## Y2MgFeC (space group P4/mmm), (110) surface, ending in MgFeC over 2 Y and, on the other side, ending in 2 Y over MgFeC
DFT (r2SCAN) results
mean surface energy: 1.33 J/m²
mean tensile surface stress averaged over directions: 0.8 N/m

## TlBeGaBr4 (space group P21/m)
r2SCAN+rVV10 results
field gradient Vzz (Ga): 2.94 ×10²¹ V/m²
field gradient's asymmetry (Ga): 0.45
quadrupole coupling size (Ga): 12.1 MHz
highest NQR line (Ga): 6.27 MHz

## WC-type molybdenum phosphide, ε_biax = -1.5% in the (11-20) plane
DFT (PBEsol) results
volume: 14 Å³ per atom
experiment: unstrained MoP (P-6m2): volume = 14.35 Å³/atom (diffraction)

## HfTaC2 (space group I41/amd)
DFT (r2SCAN) results
mean ε2 of the transitions between bands from 800 to 2500 nm: 17.7
mean absorption of a small sphere in water from 700 to 1350 nm: 10.6 μm² per μm³
mean absorption of a small sphere in water from 400 to 700 nm: 17.7 μm² per μm³

## zircon-type thorium germanate
DFT (r2SCAN) results
electron Frohlich coupling: 2.17
electron polaron binding: 146 meV
electron polaron mass: 0.84 m_e
hole Frohlich coupling: 3.97
hole polaron binding: 276 meV
mean longitudinal polar phonon: 65 meV

## CuNi2Se3 (space group P21/m)
r2SCAN+rVV10 results
electrons per atom (filled shells, Cu 3d): 9.6
band centre from the Fermi level (filled shells, Cu 3d): -2.98 eV
electrons per atom (filled shells, Ni 3d): 8.7
band centre from the Fermi level (filled shells, Ni 3d): -2.25 eV
electrons per atom (filled shells, Se 4p): 4.5
band centre from the Fermi level (filled shells, Se 4p): -3.75 eV

## Sc2Mg2Ni (space group I4/mmm)
DFT (r2SCAN) results
field gradient Vzz (Sc): 0.89 ×10²¹ V/m²
field gradient's asymmetry (Sc): 0.00
quadrupole coupling size (Sc): 4.74 MHz
highest NQR line (Sc): 1.02 MHz
field gradient Vzz (Mg): 0.01 ×10²¹ V/m²
field gradient Vzz (Ni): 0.55 ×10²¹ V/m²

## ordered W0.3125Mo0.6875 (space group Pm)
DFT (r2SCAN) results
calculated band gap with spin-orbit coupling: 0.00 eV

## V2Ru3Ir (space group P2/m)
DFT (r2SCAN) results
formation energy: -0.3 eV per atom

## BaAgSn2 (space group Cmcm), 119Sn Mössbauer spectrum
DFT (r2SCAN) results
mean isomer shift against CaSnO3 or SnO2: 2.12 mm/s

## C24H16N2 (space group Cm)
r2SCAN+rVV10 results
shear modulus: 5.5 GPa
Young's modulus: 14.6 GPa
Poisson ratio: 0.32
density: 1.42 g/cm³
hydrostatic bulk modulus: 12.6 GPa
universal anisotropy index: 2.1

## Ta2Au (space group P4/nmm)
DFT (r2SCAN) results
calculated band gap: 0.0 eV

## Ni2Fe3P6TeO24 (space group R3)
r2SCAN+U results
mean Bader charge (Ni): 1.46 e
mean Bader charge (Fe): 2.07 e
mean Bader charge (P): 3.89 e
mean Bader charge (Te): 2.89 e
mean Bader charge (O): -1.47 e

## Sr2Au2Al3 (space group C2/m)
DFT (r2SCAN) results
field gradient Vzz (Sr): -7.43 ×10²¹ V/m²
field gradient's asymmetry (Sr): 0.94
quadrupole coupling size (Sr): 54.8 MHz
highest NQR line (Sr): 8.44 MHz

## Gd2Cu2As3O (space group P21/m)
DFT (r2SCAN) results
remark: the magnetic order is undecided
largest atomic moment: 7.04 μB
magnetisation: 0.00 T
size of the spin polarisation at Fermi level: 0.00 %
lead of parallel spins over the best other order: -4 meV per magnetic atom

## FrAgCu2TeSe (space group Cm), superlattice with 1/1 periodicity
DFT (PBEsol) results
calculated band gap: 1.3 eV

## InGaSSe2 (space group R3m)
DFT (r2SCAN) results
electron effective mass: 0.15 electron masses

## LiCaMgSiN3 (space group C2/m)
Boltzmann equation in r2SCAN results
share of the lattice thermal conductivity that is tunnelling between modes at 300 K by the Boltzmann equation in r2SCAN: 11.49 %
ratio of the best direction's lattice thermal conductivity to the worst's at 300 K by the Boltzmann equation in r2SCAN: 1.37
lattice thermal conductivity in its worst direction at 300 K by the Boltzmann equation in r2SCAN: 4.56 W/(m K)
mean width of the phonons, as a share of their frequency, in r2SCAN at 300 K: 2.4 %
mean lattice thermal conductivity in r2SCAN at 300 K: 5.5 W/(m K)

## MnNi2Ir (space group P4/mmm)
DFT (r2SCAN) results
field gradient's asymmetry (Mn): 0.00
field gradient Vzz (Ni): -1.71 ×10²¹ V/m²
field gradient's asymmetry (Ni): 0.01

## Ca[B(OH)4]2 (space group P-1)
r2SCAN+rVV10 results
nearest neighbours (H–O): 0.96 Å
nearest neighbours (B–O): 1.44 Å
nearest neighbours (Ca–O): 2.39 Å

## Ca5Ta4O15 (space group P-3c1)
DFT (r2SCAN) results
formation energy: -3.3 eV per atom

## YIrAl (space group Pnma), (100)-oriented surface, top layer Y, then Al
DFT (r2SCAN) results
work function: 2.8 eV

## Fe58Cr32B10 amorphous alloy
DFT (r2SCAN) results
remark: a learned potential made the glass
density: 7.113 g/cm³
mean coordination: 12.505
mean bond length: 2.572 Å
formation energy: 0.240 eV/atom

## VB3 (space group C2/m)
HSE03+SOC results
calculated band gap: 0.0 eV

## double perovskite Ba2ScTaO6, Zr substituting for Sc (Zr_Sc), at the allowed chemical potentials that minimize its formation energy
r2SCAN with HSE06 band edges results
remark: further charges may be stable
formation energy with Fermi level in mid gap: -1.91 eV

## KMo3S3 (space group P63/m)
r2SCAN+rVV10 results
electrons per atom (filled shells, K 3p): 6.0
band centre from the Fermi level (filled shells, K 3p): -14.99 eV
electrons per atom (filled shells, Mo 4d): 5.1
band centre from the Fermi level (filled shells, Mo 4d): -3.42 eV
electrons per atom (filled shells, S 3p): 4.7
band centre from the Fermi level (filled shells, S 3p): -4.49 eV

## C6H3Cl2NO2 (space group P21/m), at 2 GPa
PBEsol+D3 results
electron effective mass: 2.11 electron masses

## ZrReSe4 (space group C2/m), freestanding sheet, 2 ML
rVV10 results
remark: doubtful: the cells may differ in a second way, such as a distortion that only some of them made, so their differences needn't come from the stated change
cleavage energy: 0.4 J/m²

## PbSnTe2 (space group R-3m), (0001) surface, ending in half a plane of Pb over Te, from the bulk band edges
r2SCAN+rVV10 results
surface electron affinity: 3.3 eV

## TmNi4Cd (space group F-43m)
DFT (r2SCAN) results
colour CIELAB (L*): 83
colour CIELAB (a*): 0.00
colour CIELAB (b*): 14
colour CIELAB (C*): 14

## PrZr3F15 (space group R3m)
DFT (r2SCAN) results
hole mass (in the ab plane): 20 m_e
hole mass (along c): 31 m_e

## FeCo3Zn4 (space group P4/mmm), ε_biax = +3% in the (001) plane
PBEsol+DMFT results
largest lasting moment of a d shell in the paramagnet: 2.117 μB
largest instantaneous moment of a d shell: 2.449 μB